When B2LiNaP4Rb4 [No. 8] is calculated with SevenNet-l3i5 (machine-learned potential), the lowest zone-centre optic mode frequency (negative when imaginary) is 40.75 cm⁻¹.
We ran r²SCAN+U on Cr2IO4P [No. 14] and found that its E_f is -2.0 eV/atom.
We ran MS-B86bl on C4GeSi5 [No. 119] and found that its average volume per atom is 12 A^3/atom.
When Mo3Nb2W6 [No. 12] is calculated with DFT (PBEsol), the Debye characteristic temperature from elastic data is 390.7 K.
When LaMg5Rh2 [No. 71] is calculated with r2SCAN meta-GGA, the ρ × λ (worst axis) is 18.6 ×10⁻¹⁶ Ω m².
We ran r2SCAN meta-GGA on Er2Mg2Ru [I4/mmm] and found that its minimum erbium–ruthenium bond distance d_min is 2.88 Å and its Mg–Mg nearest-neighbor distance is 3.07 Å.
We ran r2SCAN meta-GGA on Au2Mg5Sr [No. 71] and found that its N(EF) is 0.48 per eV per atom.
When MnRu2W [No. 225] is calculated with r2SCAN meta-GGA, the net magnetic moment μ is 1.2 Bohr magnetons per atom.
When Al3RhTi2 [No. 194] is calculated with r2SCAN meta-GGA, the absorption cross section per particle volume (C_abs/V) for a small sphere immersed in water, 400 to 700 nm is 17 μm²/μm³ and the absorption cross section per particle volume (C_abs/V) for a small sphere immersed in water, 700 to 1350 nm is 4.6 μm²/μm³.
We ran r²SCAN+rVV10 on F6PSb [No. 6] and found that its bulk-to-shear modulus ratio is 2.37, its longitudinal sound velocity is 2.71 km/s, its transverse acoustic velocity is 1.41 km/s, its Debye sound velocity vD is 1.58 km/s, its ΘD is 185 K and its minimal lattice thermal conductivity (k_min) is 0.48 W m-1 K-1.
We ran r2SCAN meta-GGA on CuSiV [No. 14] and found that its average volume per atom is 12 A^3/atom.
When Fe2MnPt3 [No. 123] is calculated with r2SCAN meta-GGA (remark: not the ground state), the lowest zone-centre optic mode frequency (negative when imaginary) is 68.29 cm⁻¹.
When Ba3CeS6Zr [No. 167] (for T = 300 K) is calculated with r²SCAN+rVV10, the intragranular κ_lat along the a axis (grain size 100 nm) is 1.1 W m-1 K-1, the κL along b in a single 100 nm grain is 1.1 W m-1 K-1 and the lattice contribution to the thermal conductivity along c within one grain of size 100 nm is 1.8 W m-1 K-1.
When Cl14Cs6Mn3 [No. 143] is calculated with r²SCAN+U+rVV10, the computed bandgap energy is 0.4 eV.
When Ge2Rh6Si [No. 189] is calculated with r2SCAN meta-GGA, the E_f is -0.5 eV/atom.
We ran HSE06 hybrid DFT on sulfur at the oxygen position in monoclinic Ga2O3 (remark: S_O(+4) may not be converged; the host may rearrange around S_O(+4)) and found that its net spin magnetic moment ms at defect charge +4 is 0 μ_B.
When Ca2RhY [No. 38] is calculated with r²SCAN+rVV10, the minimum yttrium–rhodium bond distance d_min is 2.79 Å and the minimum calcium–rhodium bond distance d_min is 2.97 Å.
When Ba2BiFeS5 [No. 62] is calculated with r²SCAN+D3, the Fe spin moment is 3.47 μ_B. Measurements on it find an ordered moment of 3.78 μB (for Fe, at a low temperature, by neutron diffraction, on a powder).
We ran r2SCAN meta-GGA on Al3PdSr [No. 62] and found that its Pd 4d orbital occupancy per atom is 9.3, its occupied Pd 4d band centre relative to EF is -4.19 eV, its Al 3p orbital occupancy per atom is 2.3 and its occupied Al 3p band centre relative to EF is -2.82 eV.
When F2HKMg [No. 51] is calculated with r²SCAN+rVV10, the E_f is -2.5 eV/atom.
We ran r²SCAN+rVV10 on C5HBrClN3S [P21/c] and found that its ⟨V_Bader⟩(C) is 8.2 Å3, its ⟨V_Bader⟩(H) is 5.5 Å3, its ⟨V_Bader⟩(N) is 15.3 Å3, its ⟨V_Bader⟩(S) is 20.5 Å3, its ⟨V_Bader⟩(Br) is 35.9 Å3 and its ⟨V_Bader⟩(Cl) is 29.9 Å3.
When Cr2HgO8Zn [No. 164] is calculated with HSE06 hybrid DFT, the computed minimum direct energy gap is 3.34 eV, the computed SOC-corrected band gap is 3.06 eV and the computed Eg^dir (with SOC) is 3.32 eV.
We ran r2SCAN meta-GGA on IrRu2W [No. 63] and found that its intensity reflection coefficient at 450 nm is 62 %, its intensity reflection coefficient at 550 nm is 61 %, its intensity reflection coefficient at 633 nm is 58 % and its intensity reflection coefficient at 650 nm is 58 %.
We ran r2SCAN meta-GGA on an AuPt/ZrO2 stack (remark: a learned potential made the glass; this method failed a lab check: effective work function on HfO₂) and found that its effective work function (EWF) is 4.98 eV.
We ran Boltzmann equation in r²SCAN+rVV10, with Be's mass set to 200.6 on BeMgSe2 [No. 122] (temperature: 300, mass of: Be, mass: 200.6) and found that its share of κ_lat due to interband phonon tunnelling at 300 K (r2SCAN, Boltzmann equation, mass substitution on one element) is 1.38 %, its Γ_4ph/Γ_total of heat-carrying phonons at 300 K (r2SCAN, BTE, mass of one element changed) is 5.9 %, its mean free path above which phonons carry half of the heat at 300 K (Boltzmann transport equation, r²SCAN, altered mass for one element) is 132.1 nm, its BTE-calculated LTC along the a axis at 300 K using r2SCAN with one element assigned a different mass is 7.55 W m-1 K-1, its b-direction κph at 300 K from the Peierls–Boltzmann equation at the r²SCAN level, with one element assigned a different atomic mass is 7.55 W m-1 K-1 and its c-axis lattice thermal conductivity at 300 K from the Boltzmann transport equation in r2SCAN with the atomic mass of one element altered is 7.76 W m-1 K-1.
When Co3Cu5Pt4 [No. 156] ([11-20] axis strained uniaxially by +0.75%) is calculated with r2SCAN meta-GGA, the density of states within about 0.4 eV of the Fermi energy is 0.653 states/eV per atom, the spin polarization P close to the Fermi level is -30.56 %, the max. atomic spin moment ms is 2.101 μ_B, the E_strained − E_unstrained is 0.646 meV/atom and the longitudinal stress in uniaxial tension (+) or compression (−) is 1.978 GPa.
We ran GFN1-xTB (tight binding) on InAl4P4As [R3m] (+1% uniaxial strain along [1-100]) and found that its average volume per atom is 22 A^3/atom.
When As2GaIn2Sb [No. 119] is calculated with r2SCAN meta-GGA (remark: without LO-TO splitting), the ω_max(Γ) is 232 cm⁻¹.
When hole-type charge carriers in Al2S3 [No. 141] is calculated with r²SCAN+SOC, the S (300 K, doping 1e+18 cm⁻³) is 636 uV/K, the S (300 K, doping 1e+19 cm⁻³) is 438 uV/K, the S (300 K, doping 1e+20 cm⁻³) is 240 uV/K and the S (300 K, doping 1e+21 cm⁻³) is 47 uV/K.
We ran r²SCAN+rVV10 on Bi3Ca3Pd2 [No. 63] and found that its average volume per atom is 26 A^3/atom.
When HfPd5Sc4 [No. 123] is calculated with r2SCAN meta-GGA, the plasma frequency is 5.67 eV, the RMS Fermi velocity is 5.48 ×10⁵ m/s, the product of electrical resistivity ρ and carrier mean free path λ is 8.98 ×10⁻¹⁶ Ω m², the lowest Drude plasma frequency is 5.03 eV, the maximum plasma frequency is 5.96 eV and the ρ0λ along the best axis is 8.17 ×10⁻¹⁶ Ω m².
When non-crystalline Sb33S38Te29 is calculated with r²SCAN+rVV10 (remark: a learned potential made the glass), the dens. is 4.876 g/cm^3, the elastic modulus (E) is 21.7 GPa, the mean bond length is 2.643 Å and the energy of formation from the elements is -0.109 eV/atom.